Calculated properties

| Crystal | Space group | System | Functional | Remark | Result | experiment |
|---|---|---|---|---|---|---|
| K2LaCeTe4 | P2/m | - | r2SCAN+rVV10 | - | sizes of spin moments (with spin-orbit coupling, Ce) 1.04 μB | - |
| L12 VPd3 | - | biaxial ε∥ = -0.5%, (001) plane | MEAM (force field) | - | volume 14 Å³/atom | unstrained VPd3 (I4/mmm): volume = 14.34 Å³/atom (diffraction) |
| Ni14GaP | P4/mmm | - | r2SCAN | - | field gradient Vzz (Ga) 0.05 ×10²¹ V/m²; field gradient's asymmetry (Ga) 0.00; quadrupole coupling size (Ga) 0.212 MHz; highest NQR line (Ga) 0.106 MHz; field gradient Vzz (P) -0.11 ×10²¹ V/m²; field gradient's asymmetry (P) 0.00 | - |
| trilithium phosphate (Li3PO4) | Pnma | (310) surface plane, terminated by 2 Li (out of Li6P2O4) over O, O, Li4P2O4 (out of Li6P2O4) and O | r2SCAN | - | filled surface states above valence top 0.23 eV; tensile surface stress averaged over directions 0.2 N/m | - |
| Na2CaTi3W3FeCo5As9 | P31m | - | r2SCAN | - | shear modulus 55 GPa; Young's modulus 140 GPa | - |
| lithium decahydro-closo-decaborate (Li2B10H10) | P6422 | - | r2SCAN shifted to the HSE06 gap | - | refractive index at 589 nm (across c) 1.83; refractive index at 589 nm (along c) 1.80 | - |
| CuSnIrS4 | Imma | - | r2SCAN | - | rms displacement along one axis at 298 K (Cu) 0.111 Å; rms displacement along one axis at 298 K (Sn) 0.077 Å; rms displacement along one axis at 298 K (Ir) 0.060 Å; rms displacement along one axis at 298 K (S) 0.073 Å | - |
| Sr2N2H | C2/c | - | HSE06 | - | lowest optical phonon at the zone centre (negative if imaginary) 83.89 cm⁻¹ | - |
| SrIrZn | Imma | - | r2SCAN | - | mean Bader charge (Sr) 1.27 e; mean Bader charge (Ir) -1.24 e; mean Bader charge (Zn) -0.03 e | - |
| TaSn2Pt2Se10 | P-3m1 | +1.6% uniaxial strain along [1-100], other dimensions held | rVV10 | - | density of states within about 0.4 eV of the Fermi level 0.301 states/eV per atom; energy relative to the unstrained cell 2.213 meV/atom; uniaxial stress, positive in tension 1.788 GPa | - |
| V5Ni6Sn6 | Cm | - | r2SCAN | the magnetic order is undecided | largest atomic moment 1.30 μB; magnetisation 0.04 T; size of the spin polarisation at Fermi level 89 % | - |
| TlAuSe | Pmma | - | r2SCAN+rVV10 | - | electrons per atom (filled shells, Tl 6s) 1.9; band centre from the valence band top (filled shells, Tl 6s) -4.84 eV; electrons per atom (filled shells, Tl 6p) 1.1; electrons per atom (filled shells, Au 5d) 9.5; band centre from the valence band top (filled shells, Au 5d) -3.87 eV; electrons per atom (filled shells, Se 4p) 4.5 | - |
| Ag2GaAlSe4 | I-4 | point defect Mg_Al, optimal growth conditions for forming the defect | r2SCAN+rVV10 with HSE06 band edges | further charges may be stable | formation energy with Fermi level in mid gap 0.31 eV | - |
| potassium hexacyanoplatinate (K2Pt(CN)6) | P-31m | - | r2SCAN | - | rms displacement along one axis at 298 K (K) 0.190 Å; rms displacement along one axis at 298 K (Pt) 0.152 Å; rms displacement along one axis at 298 K (C) 0.182 Å; rms displacement along one axis at 298 K (N) 0.227 Å | - |
| Li3V5O10 | P-1 | - | HSE06 | - | calculated least direct gap 2.40 eV | - |
| molybdenum iron boride (Mo2FeB2) | P4/mbm | double counting: fixed, kelvin: 600 | PBEsol+DMFT at 600 K with a fixed double counting | - | magnetic ions' share of the states at the poorer edge of the gap by DMFT, taken as 0 if there is no gap or a wide band sets it 0.00 % | - |